Crystal  Space group  Theory  Result  experimental value
tetragonal CaCoRuB2  I-4m2  r2SCAN  shear modulus of elasticity 53.7 GPa; elastic modulus 134 GPa; Poisson's ratio σ 0.25; calculated density 5.25 g/cm³; bulk modulus (K) 88.0 GPa; universal elastic anisotropy index 2.0  -
SmCu2Ge2  I4/mmm  r2SCAN  shear modulus of elasticity 62 GPa; elastic modulus 157 GPa  -
Co2MnSe6  C2/m  r2SCAN+rVV10  shear modulus of elasticity 17.7 GPa; elastic modulus 47.2 GPa; Poisson's ratio σ 0.33; calculated density 6.16 g/cm³; bulk modulus (K) 43.2 GPa; universal elastic anisotropy index 3.8  -
monoclinic Pt2Sc2O7  C2/c  r2SCAN  shear modulus of elasticity 57 GPa; elastic modulus 152 GPa  -
tetragonal ScMn4Si2  P4_2/mnm  r2SCAN  shear modulus of elasticity 51 GPa  -
monoclinic Ta3Nb2W4  C2/m  r2SCAN  shear modulus of elasticity 72.8 GPa; elastic modulus 198 GPa; Poisson's ratio σ 0.36; calculated density 16 g/cm³; bulk modulus (K) 242 GPa; universal elastic anisotropy index 0.25  -
NbPdAuZn  P4mm  r2SCAN  shear modulus of elasticity 60.7 GPa; elastic modulus 163 GPa; Poisson's ratio σ 0.34; calculated density 12.2 g/cm³; bulk modulus (K) 171 GPa; universal elastic anisotropy index 0.83  -
monoclinic V5C2  C2/c  r2SCAN  shear modulus of elasticity 127 GPa; elastic modulus 329 GPa  -
Ga4As3P  P-43m  r2SCAN  shear modulus of elasticity 50 GPa; elastic modulus 123 GPa  -
monoclinic La3YW4B16  Pm  r2SCAN  shear modulus of elasticity 185 GPa; elastic modulus 428 GPa  -
Bi2O3  Pbcn  r2SCAN  shear modulus of elasticity 23.2 GPa; elastic modulus 55.9 GPa; Poisson's ratio σ 0.21; calculated density 8.78 g/cm³; bulk modulus (K) 23.6 GPa; universal elastic anisotropy index 2.8  Bi2O3 (alpha, monoclinic, P21/c): bulk modulus 85.4 GPa (powder, 300 K, high-pressure synchrotron XRD); Bi2O3 (α (bismite), P21/c): density 9.371 g/cm³ (X-ray); Bi2O3 (β (tetragonal)): Young's modulus 90 GPa (490 nm film on fused quartz, (021) oriented, nanoindentation)
tetragonal LaAgF4  P4/mmm  r2SCAN  shear modulus of elasticity 24 GPa; elastic modulus 65 GPa  -
trigonal La3Mg2Al  P-3m1  r2SCAN  shear modulus of elasticity 24.1 GPa; elastic modulus 59.8 GPa; Poisson's ratio σ 0.24; calculated density 4.55 g/cm³; bulk modulus (K) 38.5 GPa; universal elastic anisotropy index 2.2  -
tetragonal Hf5Si4  P4_12_12  PBEsol  shear modulus of elasticity 95 GPa; elastic modulus 236 GPa  -
hexagonal Ba3GaN3  P6_3/m  r2SCAN  shear modulus of elasticity 22 GPa; elastic modulus 57 GPa  -
trigonal Sr3Ga3Ge2TaO14  P321  r2SCAN  shear modulus of elasticity 47 GPa; elastic modulus 123 GPa  -
orthorhombic Rb2CuTaTe4  Fddd  r2SCAN  shear modulus of elasticity 7 GPa; elastic modulus 18 GPa  -
tetragonal ZrPd9Ag2  P4/mmm  r2SCAN  shear modulus of elasticity 52.5 GPa; elastic modulus 142 GPa; Poisson's ratio σ 0.36; calculated density 11.2 g/cm³; bulk modulus (K) 164 GPa; universal elastic anisotropy index 1.4  -
hexagonal Ti3Rh2In3  P-62m  r2SCAN  shear modulus of elasticity 63 GPa; elastic modulus 163 GPa  -
hexagonal Mo15Se19  P6_3/m  r2SCAN  shear modulus of elasticity 18.2 GPa; elastic modulus 46.7 GPa; Poisson's ratio σ 0.29; calculated density 6.17 g/cm³; bulk modulus (K) 34.6 GPa; universal elastic anisotropy index 1.1  -
NaLiV2O6  C2/c  r2SCAN  shear modulus of elasticity 22 GPa; elastic modulus 57 GPa  -
ZrSb2  Pnnm  r2SCAN  shear modulus of elasticity 53.9 GPa; elastic modulus 134 GPa; Poisson's ratio σ 0.24; calculated density 7.48 g/cm³; bulk modulus (K) 86.2 GPa; universal elastic anisotropy index 0.07  -
LiGaH4  Cmcm  r2SCAN  shear modulus of elasticity 12 GPa; elastic modulus 28 GPa  -
monoclinic Zr4Pt2In5  P2/m  r2SCAN  shear modulus of elasticity 50.1 GPa; elastic modulus 128 GPa; Poisson's ratio σ 0.28; calculated density 9.38 g/cm³; bulk modulus (K) 94.3 GPa; universal elastic anisotropy index 0.94  -